Calculated properties

In the lab, SiC (R3m) shows a volume of 10.33 Å³/atom (diffraction). Calculations on SiC [P3m1] with DFT (PBEsol) yield a volume per atom of 10.8 Å^3/atom.